First-principles data

We ran DD-r2SCANH with spin-orbit coupling on the potassium gold antimonide K2AuSb (#63) and found that its calculated E_gap is 1.72 eV.
When CdCl2 (R-3m) is measured, the density is 4.05 g/cm³ (298 K) and the cohesive energy is 2.57 eV per atom (heats of formation). When the cadmium chloride CdCl2 (#166) is calculated with r2SCAN+rVV10, the ρ_calc is 4.11 g/cm^3, the decomposition energy (negative if stable) is -135 meV/atom and the cohesive energy (E_coh) is 2.75 eV atom⁻¹.
When the potassium bismuth fluoride K3BiF6 (#146) is calculated with HSE06, the calculated E_gap is 6.31 eV.
When the cesium potassium antimonide Cs2KSb3 (#5) is calculated with HSEsol, the magnetic moment per atom is 0.00 μB per atom.
When CsCl·3H2O (#174) (gap: G0W0) is calculated with the Bethe-Salpeter equation (on r2SCAN's bands, from G0W0's gap), the calculated E_opt (lowest bright exciton, QP gap from G0W0) is 7.21 eV.
We ran r2SCAN+rVV10 on MoBS3 (#164) and found that its atomic volume is 16.3 Å3/atom.
As measured, Fe2ZnO4 (Fd-3m) has a band gap of 1.96 eV. When spinel Fe2ZnO4 (double counting: following, kelvin: 600) is calculated with PBEsol+DMFT at 600 K, paramagnetic, the paramagnetic DFT+DMFT gap is 4.2 eV, the largest long-lived local moment along one axis in paramagnetic DMFT is 4.7 μB and the highest DMFT-calculated instantaneous local moment along the quantization axis is 4.75 μB.
When NiTcO3 (R3c) is calculated with r2SCAN+rVV10, the ρ_calc is 6.62 g/cm^3, the decomposition energy (negative if stable) is 30 meV/atom and the cohesive energy (E_coh) is 5.51 eV atom⁻¹.
We ran LDA on the tantalum silicide Ta2Si (#140) (at 8 GPa) and found that its D(E) averaged from about 0.2 eV below to about 0.2 eV above E_F is 0.546 states/eV per atom.
We ran PBE+D3(BJ) on a sheet of GeSSe (P3m1) (1 layer) and found that its cleaving energy is 0.37 J/m².
When TlCo2PtO6 (P312) is calculated with r2SCAN, the atomic volume is 14.4 Å3/atom.
When the copper manganese oxide Cu2Mn3O8 (#12) is calculated with HSE06, the electronic band gap at the HSE06 level is 2.46 eV.
Experiment gives V (Im-3m) a plasma energy of 4.92 eV (from infrared Drude fit, optical). We ran PBE on bcc V and found that its D(E) averaged from about 0.2 eV below to about 0.2 eV above E_F is 1.701 states/eV per atom, its mean magnitude of the group velocity on the Fermi surface is 4.109 10⁵ m/s, its orientationally averaged unscreened plasma frequency is 8.411 eV and its direction-averaged ρλ is 3.380 10⁻¹⁶ Ω m².
Experiment gives PbTe (rocksalt, Fm-3m) at ambient pressure a smallest direct gap of 0.32 eV (300 K). We ran HSE06 on rocksalt PbTe (at 2 GPa) and found that its calculated E_g^dir is 0.985 eV.
We ran r2SCAN on NaLaFe2O6 (Fm-3m) and found that its maximum atomic magnetic moment μ_max is 3.05 μB, its magnetization is 0.82 T, its magnitude of the spin polarisation of the Fermi-level density of states is 4 % and its energy change from FM to the most stable non-FM ordering is 13 meV per magnetic atom.
When the cesium gadolinium platinum boride CsGdPt6B2 (#191) is calculated with r2SCAN, the ρ_calc is 11.13 g/cm^3, the cohesive energy (E_coh) is 5.67 eV atom⁻¹ and the DOS at E_F is 0.24 per eV per atom.
We ran r2SCAN+rVV10 on intermetallic BaCa2Tl (#82) and found that its atomic volume is 39.5 Å3/atom.
We ran PBE on DySCl (#14) and found that its ρ_calc is 5.10 g/cm^3 and its decomposition energy (negative if stable) is 15 meV/atom.
Experimentally, LiOH(H2O) (monoclinic, C2/m) has a density of 1.51 g/cm³. We ran r2SCAN+rVV10 on LiOH·H2O (Pm) and found that its ρ_calc is 1.57 g/cm^3 and its cohesive energy (E_coh) is 3.76 eV atom⁻¹.
Experiment gives RbI (Fm-3m) a highest zone-centre phonon of 76 cm⁻¹ (film, far-infrared transmission). We ran PBEsol on NaCl-type RbI (remark: without LO-TO splitting) and found that its top zone-centre optical mode is 74 cm^-1.
When intermetallic BaSrPb (#62) is calculated with a learned potential, quasi-harmonic to first order, on a structure that the potential relaxed and DFT didn't, the mean linear thermal expansivity at 300 K calculated with a machine-learned force field (MLFF) is 17.5 ×10⁻⁶ K⁻¹, the average Grüneisen parameter at 300 K from a machine-learning potential is 1.40, the thermal pressure coefficient at 300 K from a machine-learning potential is 1.40 MPa/K, the a-axis CTE at 300 K (MLIP) is 14.8 ×10⁻⁶ K⁻¹, the coefficient of thermal expansion in the b direction at 300 K calculated with a machine learning interatomic potential is 20.3 ×10⁻⁶ K⁻¹ and the thermal expansion coefficient along the c axis at 300 K from a machine-learned potential is 17.6 ×10⁻⁶ K⁻¹.
When intermetallic IrCoAl2 (#123) is calculated with PBEsol, the D(E) averaged from about 0.2 eV below to about 0.2 eV above E_F is 0.367 states/eV per atom and the mean magnitude of the group velocity on the Fermi surface is 3.350 10⁵ m/s.
When CsSbCl6 (#216) is calculated with HSEsol, the calculated minimum direct energy gap is 3.17 eV, the ρ_calc is 2.78 g/cm^3 and the decomposition energy (negative if stable) is -91 meV/atom.
When the manganese iron germanide MnFeGe (#129) is calculated with r2SCAN, the maximum atomic magnetic moment μ_max is 3.30 μB, the magnetization is 1.58 T, the magnitude of the spin polarisation of the Fermi-level density of states is 15 % and the energy change from FM to the most stable non-FM ordering is 12 meV per magnetic atom.